- Ca5Ni2B4N6 (space group P4mm, No. 99), treated as non-magnetic: DFT-PBE density 3.18 g/cm³, cohesive energy 5.38 eV/atom, states at Fermi level 0.06 per eV per atom
- SrLa2H8 (space group I4/mmm): DFT-HSE06 theoretical least direct gap 2.58 eV, density 4.66 g/cm³, energy above competing phases 29 meV/atom
- Mo-Ni-Rh compound MoNi6Rh2 (space group Immm, No. 71): DFT-PBE magnetic moment 0.0 μB/atom
- BeCdSSe (space group R3m, No. 160): DFT-PBEsol volume 21 Å³/atom
- Hf-Mo compound HfMo2 (space group Fd-3m, No. 227): RPBE formation energy -0.2 eV/atom [experiment: formation enthalpy -19.2 kJ/mol (powder, high-temperature direct synthesis calorimetry)]
- Cs2Zn3Se4 (cesium zinc selenide) (space group Ibam, No. 72): r2SCAN+rVV10 density 5.12 g/cm³, energy above competing phases -42 meV/atom, cohesive energy 3.04 eV/atom
- brucite MgH2O2, under 1.5 GPa: PBEsol+D3(BJ) theoretical band gap 4.7 eV
- AlNbO4 (aluminum niobium oxide) (space group C2/c, No. 15): PET-OMAD-S (machine-learned potential) (remark: without LO-TO splitting) highest zone-center phonon 760 cm-1